DFT results

| compound | space group | system | functional | remark | result | measured |
|---|---|---|---|---|---|---|
| Ba2CoInO5 | Imma | - | r2SCAN+U | - | ρ_calc 6.21 g cm⁻³; energy above the lowest-energy combination of other phases -50 meV atom⁻¹ | - |
| Al3N2Sb | P3m1 | - | GGA-PBE | - | average volume per atom 16 Å³/atom | - |
| α-Sn | Fd-3m | (111) surface, 3.8 Å film, hydrogen-capped | GGA-PBEsol | - | γ (relative to bulk and molecular H2) 0.357 J/m² | - |
| BGaP2 | P3m1 | - | GGA-PBEsol | - | formation energy -0.1 eV atom⁻¹ | - |
| MoSTe | P63mc | - | GW (G0W0 from PBE) | - | calculated energy gap 0.7 eV | - |
| Ag2PtCl6 (silver hexachloroplatinate(IV)) | Fm-3m | - | GGA-PBEsol | - | directionally averaged hole effective mass (harmonic mean) 1.587 m_e | - |
| ErLiRh2 | Fm-3m | - | r²SCAN | - | formation energy -0.6 eV atom⁻¹ | - |
| B3ClHf2 | P-3m1 | - | r2SCAN+rVV10 | - | formation energy -1.3 eV atom⁻¹ | - |
| CrF6Nb | I4/mmm | - | r2SCAN+U | - | largest atomic magnetic moment 3.11 μB; J_s 0.00 T | - |
| GeSn | Pmma | +0.75% shear strain between [100] and [010] | GFN1-xTB (tight binding) | without LO-TO splitting | highest phonon wavenumber at q = 0 (without LO–TO splitting) 228 1/cm | - |
| CaAg2HgCl6 | R-3 | temperature: 300 | PET-OMAD, anharmonic (SCPH) (on a structure that the potential relaxed and DFT didn't) | - | static frequency of the softest supercell mode at room temperature from SCPH with an MLIP 16 1/cm; static frequency of the softest cell-doubling mode at room temperature (SCPH, machine-learned potential) 18 1/cm; σ^A(300 K) from SCPH using an ML potential 0.47; vibrational contribution to the free energy at room temperature by SCPH with a machine-learned force field (MLFF) -57.5 meV atom⁻¹; SCPH stabilisation temperature with a machine-learned force field 0.0 K | - |
| AsFe2Ti | I4/mmm | - | GGA-PBE | - | largest atomic magnetic moment 0.95 μB; J_s 0.00 T; absolute DOS spin polarization at E_F 0.0 %; ferromagnetic stabilization energy relative to the lowest competing magnetic order -22 meV per magnetic atom | - |
| FeOCl-type titanium nitride iodide | - | sheet, 3 layers | DFT-LDA | - | cleavage energy E_cl 0.2 J/m² | - |
| Mn4P3Zr2 | P-62m | - | r²SCAN | - | average volume per atom 14 Å³/atom | - |
| C6Cs2MgN6Ru | Fm-3m | - | r2SCAN+rVV10 | - | bulk modulus 58 GPa | - |
| FrUTaO6 | P4122 | - | r²SCAN | - | magnetization M 0.0 Bohr magnetons per atom | - |
| CdPb2S2Se | P-3m1 | - | rev-vdW-DF2 | - | formation energy -0.6 eV atom⁻¹ | - |
| thallium-doped SnO with a dopant concentration of 10^17 cm⁻³, grown at 300 °C and anion share 1 | - | - | Our DFT code (r2SCAN) | - | log₁₀(p/cm⁻³) 19.35; decimal logarithm of the solubility in atoms per cubic centimetre 19.32; dopant chemical potential relative to saturation -0.297 eV | - |
| β-cristobalite SiO2 | I-42d | -2% uniaxial strain along [001] | non-SCC DFTB (tight binding) | - | average volume per atom 14 Å³/atom | unstrained SiO2 (P3221): volume = 12.56 Å³/atom (diffraction) |
| Br3Cl3Hf2 | Cm | - | HSE | - | calculated energy gap 1.1 eV | - |
| GaTeCl | Pnnm | sheet, 2 layers | PBE+D3(BJ) | - | cleavage energy E_cl 0.3 J/m² | - |
| phosphorus-doped ZnTe with a dopant concentration of 10^19.33 cm⁻³, grown at 800 °C and anion share 0.65 | - | - | VASP (PBEsol with hybrid band edges) | - | log₁₀(p/cm⁻³) 19.33; acceptor binding energy 0.0447 eV; log10 of the compensating charge concentration in cm⁻³ 16.57; dopant chemical potential relative to saturation 0.353 eV | - |
| PbAu2(CN)4 | I4/mmm | - | r²SCAN | - | high-frequency dielectric constant ε_∞ 5.44 | - |
| SnO | Cmce | - | HSE | - | calculated min. direct gap 2.50 eV | SnO (P4/nmm): smallest direct gap = 2.27 eV |
| Na2CuF4 | I4/mmm | - | r²SCAN | - | average volume per atom 12 Å³/atom | Na2CuF4 (P21/c): volume = 12.26 Å³/atom (diffraction) |
| CeOP | Cmce | - | r2SCAN+rVV10 | - | average volume per atom 17 Å³/atom | - |
| AgLu4Na3O8 | R-3m | - | HSE | - | calculated energy gap 3.7 eV | - |
| HIn2La2Ni8 | C2/m | no spin | r²SCAN | - | ρ_calc 8.40 g cm⁻³; E_coh per atom 4.28 eV atom⁻¹; density of states at the Fermi level 0.62 per eV per atom | - |
| H4IrMg2 | C2/m | - | GGA-PBEsol | - | ω_log 27.7 meV; London magnetic penetration depth of the defect-free crystal 64 nm; clean-limit coherence length 92 nm; relative spread of the superconducting gap Δ_k across the Fermi surface 94 %; twice the first moment of the Eliashberg function α²F(ω) 1300 meV² | - |
| AlCMoNb | P-6m2 | - | SevenNet-l3i5 (machine-learned potential) | - | minimum optical phonon frequency ω_min at the Γ point (imaginary modes negative) 61.72 1/cm | - |
| AuP2Sn2 | R-3m | - | r²SCAN | - | formation energy 0.0 eV atom⁻¹ | - |
| Cs2F6GaTl | Fm-3m | - | HSE | - | calculated energy gap 6.2 eV | - |